Task: estimate the DFT (r2SCAN) result for Ba8Ge2P in C2/m, monoclinic.
Answer: shortest Ba–P distance 3.27 Å and shortest Ba–Ge distance 3.38 Å

Task: estimate the DFT (r2SCAN) result for Tm2FeC4 (010) in Ibam, orthorhombic.
Answer: surface formation energy 1.0 J m⁻²

Task: estimate the DFT (r2SCAN) result for TiCo2Pd in P4/mmm, tetragonal (remark: metallic, and in good metals electrons carry most of the heat).
Answer: K/G 1.84, longitudinal elastic wave velocity (v_l) 5.90 km s⁻¹, shear wave velocity 3.31 km s⁻¹, v_m 3.69 km s⁻¹, Debye temperature (Θ_D) 468 K and κ_min 1.3 W/m·K

Q: What does PET-OMat-S+D3(BJ) (machine-learned potential) give for arsenic trisulfide (As2S3) in Pnma, orthorhombic?
A: The volume per atom is 21 Å^3/atom.
In experiments on As2S3 (P21/c), the volume is 23.14 Å³/atom (diffraction).

Q: What does r²SCAN+rVV10 give for the (011) surface of Co2SnAs in P21/c?
A: The electron work function is 4.8 eV.

Task: estimate the DFT (r2SCAN) result for Hg2Cd (001) in I4/mmm, tetragonal (outermost layer Hg, subsurface Cd).
Answer: surface formation energy 0.6 J m⁻²

Task: estimate the DFT (r2SCAN) result for Ra3OsO7 in P4/mbm, tetragonal.
Answer: theoretical minimum direct band gap 0.39 eV and theoretical fundamental gap including spin–orbit effects 0.21 eV

Q: What does DFT (PBEsol) give for the (001) surface of Sc3ZrN3 in Cm?
A: The surface formation energy is 2.0 J m⁻².

Q: What does hybrid DFT (HSE06) give for TiZrVTe6 in Cm, monoclinic (biaxial ε_∥ = +1.6%, (001) plane)?
A: The theoretical E_gap is 0.0 eV.

Q: What does DFT (r2SCAN) give for InCr3Se3 in P63/m?
A: The net magnetization is 0.0 μB/atom.

Task: estimate the DFT (r2SCAN) result for V4GaC3 in P63/mmc.
Answer: product λ⟨ω²⟩ of EPC constant and mean square phonon frequency in r2SCAN, with any SOC correction 473 meV² and ω_log (r2SCAN, with any SOC correction) 35.3 meV

Q: What does optPBE-vdW give for mercury(II) cyanamide (HgCN2) in P2_1/c, monoclinic?
A: The volume per atom is 16 Å^3/atom.
Measurements on HgCN2 (P21/c) find a volume of 15.25 Å³/atom (diffraction).

Task: estimate the r²SCAN+DMFT at 600 K with a fixed double counting result for FePd6Au in P4/mmm, tetragonal (double counting: fixed, bands: r2scan, kelvin: 600).
Answer: magnetic-ion contribution to the states at the poorer edge of the DMFT gap (0 if there is no gap or a wide band sets it) 0.00 % and average long-lived magnetic moment of the Fe atoms from DMFT 3.12 μ_B

Task: estimate the HSE12s result for Pd2B in Pnnm, orthorhombic.
Answer: electronic density of states near the Fermi level (within about 0.4 eV) 0.206 states/eV per atom

Task: estimate the r²SCAN+U result for TiNb3O6 in R-3, rhombohedral.
Answer: α_a (300 K) 4.9 10⁻⁶/K, thermal expansion coefficient along the b axis at 300 K 4.9 10⁻⁶/K and coefficient of thermal expansion (CTE) in the c direction at 300 K 4.6 10⁻⁶/K

Q: What does r²SCAN+rVV10 give for Y2ZnTe in R-3m?
A: The electric field gradient (EFG) V_zz at tellurium nuclei is 4.06 ×10²¹ V/m² and the asymmetry parameter of the electric field gradient at Te is 0.00.

Task: estimate the r²SCAN+rVV10 result for CuClF in Pmmn.
Answer: energy of exfoliation 12.6 meV/Å², exfoliation energy 28 meV/atom, monolayer ionization potential 7.53 eV and monolayer electron affinity 6.20 eV

Task: estimate the rev-vdW-DF2 result for copper(I) dicyanamide (CuC2N3) in Cmcm, orthorhombic (ε_[001] = -2%, uniaxial).
Answer: m_e* 0.40 m₀

Task: estimate the r²SCAN+rVV10 result for AgSnSbSe3 in P2_1/m, monoclinic.
Answer: centre of gravity of the occupied Sb 5s states with respect to the top of the valence band -8.64 eV, number of 5p electrons per antimony atom in filled states 2.5, number of 4p electrons per selenium atom in filled states 4.5 and centre of gravity of the occupied Se 4p states with respect to the top of the valence band -2.91 eV

Q: What does hybrid DFT (HSE06) give for AuSbSe in Pc?
A: The theoretical 1L band gap is 1.86 eV.

Q: What does DFT (PBEsol) give for TiIrPtAu in Pmmm, orthorhombic?
A: The lowest optical phonon frequency at Γ (imaginary shown as negative) is 94.18 cm-1.

Q: What does hybrid DFT (HSE06) give for RbKCoBr4 in P21/m?
A: The size of the largest magnetic moment inside any cobalt atomic sphere is 2.60 μ_B.

Task: estimate the r²SCAN+rVV10 result for Sr3AlP3 in Pnma, orthorhombic.
Answer: elastic stiffness constant C11 70.1 GPa, elastic stiffness constant C12 33.6 GPa, elastic stiffness constant C13 28.6 GPa, elastic stiffness constant C22 105 GPa, elastic stiffness constant C23 26.7 GPa and elastic stiffness constant C33 82.1 GPa

Task: estimate the DFT (r2SCAN) result for NaScGeBr3Cl3 in P1, triclinic.
Answer: lowest optical phonon frequency at Γ (imaginary shown as negative) 35.60 cm-1, ⟨ε_∞⟩ 3.763 and zero-frequency electronic refractive index (directional average) 1.940